Within r2SCAN, CsGaO₂ (space group I4̄2d) is found to have a net spin moment of 0.00 Bohr magnetons per atom. InSb (space group C2/m) was studied in r2SCAN, where its net spin moment equals 0.00 Bohr magnetons per atom. NaNO3 (space group R3m) was studied in r2SCAN (remark: without LO-TO splitting), where its maximum zone-center phonon frequency (no LO-TO splitting) equals 1383 cm-1. As measured, NaNO3 (R-3c) has a highest zone-centre phonon of 1384 cm⁻¹ (powder, film, micro-Raman). K₂CuSb (space group Cmcm) was studied in r2SCAN, where its calculated minimum direct band gap equals 1.49 eV. Nb6ZnTe (space group Pm-3) was studied in r2SCAN with the coupling to phonons, where its electronic heat capacity coefficient γel (r2SCAN functional) equals 37.43 mJ/(mol K²). Within r2SCAN, Mg₇Pt₈Zn₂Ge₈ (space group R3m) is found to have a heat of formation of -0.56 eV atom⁻¹. double perovskite Cs₂NaScCl₆ was studied in r2SCAN+rVV10, where its heat of formation equals -2.48 eV atom⁻¹. Eu₂CdPb (space group Fm3̄m) was studied in r2SCAN, where its heat of formation equals -0.60 eV atom⁻¹.